Calculated properties

crystal, symmetry, system, functional, K0 [GPa], expt.
Ni2PtGa3, "P-3m1, no. 164", spin polarization neglected, DFT (r2SCAN), 174, -
LiCaCrF6, P-31c, -, r2SCAN+U, 71, -
Y2PTe, "P6_3/mmc, no. 194", -, PET-OMat-S (machine-learned potential), 71, -
hexagonal Pd2Ge, -, -, DFT (r2SCAN), 168, -
Cu2Fe3PdO8, "R-3m, no. 166", -, r2SCAN+U, 173, -
Al4NPAs2, "Pm, no. 6", -, DFT (PBEsol), 90, -
MgVO3, "Cmcm, no. 63", -, SevenNet-0 (machine-learned potential), 100, -
VFe4, I4/m, -, DFT (r2SCAN), 166, -
YAg2Zn, "Cmcm, no. 63", -, DFT (r2SCAN), 77, -
Cu4CoGe2S7, C2, -, DFT (r2SCAN), 83, -
KNbO3, Pm-3m, -, PBE0, 203, "KNbO3 (perovskite, Amm2): bulk modulus = 138 GPa"
LiOH, "R3m, no. 160", -, DFT (PBEsol), 51, LiOH (P4/nmm): bulk modulus = 11.4 GPa (neutron powder diffraction)